Computed values

KNi<sub>2</sub>S<sub>2</sub> in I4/mmm | PBEsol+DMFT | electronic specific heat coefficient 21.745 mJ/(mol K²) [experiment: Sommerfeld coefficient 68 mJ/(mol K²) (from 1.8 to 20 K, from the heat capacity, on a polycrystal)]
IrPt in R-3m | DFT (PBEsol) | lowest zone-centre optic mode frequency (negative when imaginary) 111.5 cm-1 | directionally averaged linear coefficient of thermal expansion (CTE) at room temperature 7.241 ×10⁻⁶ K⁻¹ | in-plane (⊥ c) coefficient of linear thermal expansion at room temperature 6.816 ×10⁻⁶ K⁻¹ | linear thermal expansivity along c at room temperature 8.093 ×10⁻⁶ K⁻¹ | mode-averaged Grüneisen parameter at room temperature 2.584 | C<sub>p</sub> at room temperature 50.80 J/(mol K)
YMgGa<sub>4</sub> in Immm | r2SCAN meta-GGA | energy above the hull (EAH) 28 meV/atom | cohesive energy per atom 3.30 eV atom⁻¹ | electronic DOS g(E<sub>F</sub>) 0.30 per eV per atom | unrenormalized Sommerfeld coefficient γ<sub>0</sub> 4.26 mJ/(mol K²) | density 5.68 g/cm3
CaAl2O4 in P63 | r2SCAN, harmonic | high-to-low edge ratio of the lowest-lying vibrational band gap at the r2SCAN level (1 if no gap opens) 1.05 | E<sub>ZPE</sub> (r2SCAN) 81.9 meV/atom | r²SCAN-calculated S<sub>vib</sub> at 298 K 114.1 J/(mol K) [experiment: CaAl2O4 (P21/c): standard entropy 114.2 J/(mol K) (298.15 K)]
Ni<sub>2</sub>AuIn in P4/mmm | r2SCAN meta-GGA | energy above the hull (EAH) 44 meV/atom | cohesive energy per atom 3.88 eV atom⁻¹ | electronic DOS g(E<sub>F</sub>) 0.24 per eV per atom | unrenormalized Sommerfeld coefficient γ<sub>0</sub> 2.28 mJ/(mol K²) | density 12.41 g/cm3 | E<sub>form</sub> (SOC) -0.111 eV atom⁻¹
Tc<sub>2</sub>ZnSi<sub>3</sub> in Amm2 | a learned potential, quasi-harmonic to first order, at constant pressure, without any electrons' part, on a structure that the potential relaxed and DFT didn't | C<sub>p</sub> at room temperature (MLIP) 130.8 J/(mol K)
NiRuIn<sub>2</sub> in P4/mmm | r2SCAN meta-GGA | energy above the hull (EAH) 104 meV/atom | cohesive energy per atom 4.02 eV atom⁻¹ | electronic DOS g(E<sub>F</sub>) 0.44 per eV per atom | unrenormalized Sommerfeld coefficient γ<sub>0</sub> 4.12 mJ/(mol K²) | density 10.2 g/cm3
CaBi(BO<sub>3</sub>)<sub>2</sub> in R-3 | r2SCAN meta-GGA | S<sub>vib</sub>(50 K) 13 J/(mol K) | S<sub>vib</sub>(100 K) 50 J/(mol K) | S<sub>vib</sub>(200 K) 124 J/(mol K) | S<sub>vib</sub>(298 K) 184 J/(mol K) | S<sub>vib</sub>(600 K) 319 J/(mol K) | S<sub>vib</sub>(1000 K) 435 J/(mol K)
MnGa<sub>4</sub>O<sub>8</sub> in C2/m | harmonic phonons in HSE06 (as a correction to r2SCAN's, with PBEsol+U's Born charges) | HSE06 vibrational entropy S<sub>vib</sub> at 298 K 211 J/(mol K) | C<sub>V</sub> (298 K, harmonic, HSE06) 233 J/(mol K) | upper edge divided by lower edge of the lowest-frequency gap in the HSE06 phonon spectrum (set to 1 without a gap) 1 | ω<sub>max</sub>(Γ) (HSE06, no LO-TO splitting) 806 cm-1 | HSE06 imaginary soft-mode frequency (most negative value, 0 if none) 0 cm-1 | lowest HSE06 optical phonon frequency at Γ (negative if imaginary) 112 cm-1
Sc<sub>5</sub>MgAl<sub>6</sub> in Immm | r2SCAN meta-GGA | energy above the hull (EAH) 53 meV/atom | cohesive energy per atom 4.02 eV atom⁻¹ | electronic DOS g(E<sub>F</sub>) 0.41 per eV per atom | unrenormalized Sommerfeld coefficient γ<sub>0</sub> 11.5 mJ/(mol K²) | density 2.99 g/cm3
Pd<sub>4</sub>PtAg in Fddd | r2SCAN meta-GGA | energy above the hull (EAH) 20 meV/atom | cohesive energy per atom 4.18 eV atom⁻¹ | electronic DOS g(E<sub>F</sub>) 0.98 per eV per atom | unrenormalized Sommerfeld coefficient γ<sub>0</sub> 13.92 mJ/(mol K²) | density 13.15 g/cm3 | E<sub>form</sub> (SOC) -0.029 eV atom⁻¹
CoSnNb<sub>2</sub>O<sub>8</sub> in C2 | a learned potential, harmonic, on a structure that the potential relaxed and DFT didn't | upper-to-lower edge frequency ratio of the lowest phonon band gap (machine-learning potential, 1 if no gap) 1 | vibrational zero-point energy calculated with a machine learning force field 70.3 meV/atom | harmonic lattice entropy at 298 K from ML force field phonons 217 J/(mol K)
ZrPd<sub>5</sub>In<sub>4</sub> in P4/mmm | r2SCAN meta-GGA | energy above the hull (EAH) 68 meV/atom | cohesive energy per atom 4.17 eV atom⁻¹ | electronic DOS g(E<sub>F</sub>) 0.39 per eV per atom | unrenormalized Sommerfeld coefficient γ<sub>0</sub> 9.2 mJ/(mol K²) | density 10.08 g/cm3
FeCuSi in Cmcm, at 8 GPa | PBEsol+DMFT | electronic specific heat coefficient 11.544 mJ/(mol K²)
W<sub>2</sub>RuPt in P4/mmm | r2SCAN meta-GGA | lowest zone-centre optic mode frequency (negative when imaginary) 112.3 cm-1 | directionally averaged linear coefficient of thermal expansion (CTE) at room temperature 6.467 ×10⁻⁶ K⁻¹ | in-plane (⊥ c) coefficient of linear thermal expansion at room temperature 5.962 ×10⁻⁶ K⁻¹ | linear thermal expansivity along c at room temperature 7.475 ×10⁻⁶ K⁻¹ | mode-averaged Grüneisen parameter at room temperature 2.382 | C<sub>p</sub> at room temperature 98.08 J/(mol K)
BaPd4Ga8 in I4/mmm | r2SCAN meta-GGA | energy above the hull (EAH) 126 meV/atom | cohesive energy per atom 3.64 eV atom⁻¹ | electronic DOS g(E<sub>F</sub>) 0.31 per eV per atom | unrenormalized Sommerfeld coefficient γ<sub>0</sub> 9.6 mJ/(mol K²) | density 8.28 g/cm3